K2CoH7 in P3m1
functional: r2SCAN meta-GGA
density: 2.03 g/cm³
energy above competing phases: 31 meV/atom
cohesive energy: 2.47 eV/atom

LuHfIr in P4/nmm, No. 129
functional: DFT (PBE)
density: 13.30 g/cm³
cohesive energy: 6.65 eV/atom
states at Fermi level: 1.14 per eV per atom

ordered Zn₀.₂₅Cd₀.₇₅Se in P-43m, No. 215
functional: DFT (PBEsol)
bulk modulus: 55 GPa

rock-salt LaS in Fm-3m, +3% biaxial strain in the (001) plane, other dimensions held
functional: PBE+D3(BJ)
density of states within about 0.2 eV of the Fermi level: 0.616 states/eV per atom
mean Fermi velocity: 6.465 10⁵ m/s
energy relative to the unstrained cell: 28.85 meV/atom
mean in-plane stress, positive in tension: 5.909 GPa

SrGa₄ in I4/mmm, No. 139
functional: r2SCAN+D3(BJ)
volume: 20.6 Å³/atom
experimental value: volume = 21.19 Å³/atom (diffraction)

LaTaO₄ in P2/c, No. 13
functional: DFT (PBE)
theoretical smallest direct gap: 4.132 eV

LiYSiSe₄ in Ama2, No. 40
functional: r2SCAN+rVV10
density: 4.51 g/cm³
energy above competing phases: 24 meV/atom
cohesive energy: 4.40 eV/atom

Hg3In2Se6 in R3
functional: r2SCAN+rVV10
theoretical band gap: 0.49 eV